First-principles data

At the r2SCAN level, BeCsF₆Gd [P2₁/m] shows a magnitude of e²qQ/h at the Gd site of 229 MHz, a highest-frequency Gd NQR line of 127 MHz, an electric field gradient Vzz at Be of -0.043 ×10²¹ V/m², an asymmetry parameter η of the Be EFG tensor of 0.92, a magnitude of e²qQ/h at the Be site of 0.055 MHz and a highest-frequency Be NQR line of 0.031 MHz.

At the r2SCAN level, C₂Cs₂KO₆ [C2/m] shows a cesium 5p occupation number per atom of 5.9, a Cs 5p-band center vs. EF (occupied states) of -7.04 eV, a potassium 3p occupation number per atom of 6.0, a K 3p-band center vs. EF (occupied states) of -12.09 eV, a carbon 2p occupation number per atom of 1.4 and a C 2p-band center vs. EF (occupied states) of -5.87 eV.

According to PBEsol, AlMnNiRh [Pmmm] has a V/N of 12.6 Å3/atom.

At the r2SCAN+D4 level, S₄TaZr [P2/m] shows a net magnetic moment μ of 0.00 Bohr magnetons per atom.

According to r2SCAN, Sc6RhSe2 [P-62m] has an electric field gradient Vzz at Rh of 13.0 ×10²¹ V/m², an asymmetry parameter η of the Rh EFG tensor of 0.00, an electric field gradient Vzz at Se of -4.91 ×10²¹ V/m² and an asymmetry parameter η of the Se EFG tensor of 0.00.

According to r2SCAN shifted to the HSE06 gap, Eu3GaO6 [Cmc21] has a long-wavelength refractive index of 2.02, an ε∞ of 4.10, an index of refraction at 589 nm of 2.11, a long-wavelength refractive-index anisotropy of 0.054, a birefringence at 589 nm of 0.069 and an Abbe number of 12.

According to r2SCAN+rVV10, Dy₄Tl₅ [P6₃/mcm] (remark: 4f moments left out) has a net magnetic moment μ of 0.00 Bohr magnetons per atom.

According to r2SCAN+U, AgCoF₆Zn [Cc] has a rigidity modulus of 14.3 GPa, an elastic modulus of 39.4 GPa, a Poisson's coefficient ν of 0.38, a mass per unit volume of 4.78 g/cc, a hydrostatic bulk modulus of 46.1 GPa and a universal anisotropy factor AU of 1.7.

According to r2SCAN, Al₁₁Y₃ [Immm] has a width of the photon-energy range with hyperbolic dispersion of 0.00 eV and an average interband ε₂ between 800 and 2500 nm of 58.

According to r2SCAN, rock salt NTi [Fm3̄m] has a V/N of 9.5 Å3/atom. When it is measured, the volume is 9.49 Å³/atom (diffraction).

According to r2SCAN, O₂Ti-II (absolute temperature 600 K) has a lattice contribution to the thermal conductivity along a within one grain of size 100 nm of 3.7 W/mK, an intragrain lattice thermal conductivity along b for a grain size of 100 nm of 2.7 W/mK and a c-axis lattice thermal conductivity of a single 100 nm grain of 4.4 W/mK.

According to PBEsol+D3, CdZn2STeSe [C2] has a computed minimum direct band gap of 0.752 eV.

At the r2SCAN level, CCr₂Ga [P6₃/mmc] shows an elastic constant C11 of 262 GPa, an elastic constant C12 of 92.0 GPa, an elastic constant C13 of 73.6 GPa, an elastic constant C33 of 283 GPa and an elastic constant C44 of 100 GPa.

According to r2SCAN, Mg5Ag [P4/mmm] has an interband contribution to ε2 at 3 eV of 2.7 and an interband contribution to ε2 at 5 eV of 0.67.

According to r2SCAN, In₆LaMg [P4/mmm] has a N_5d(EF) of La in states/(eV·La atom) of 1.02, a N_4f(EF) of La in states/(eV·La atom) of 0.13, a N_5s(EF) of In in states/(eV·In atom) of 0.12 and a N_5p(EF) of In in states/(eV·In atom) of 0.42.

At the SG4 level, a sheet of Nb2Sn3S7Se3 [Cm] (2 layers) shows an E_vac − E_VBM of 5.43 eV.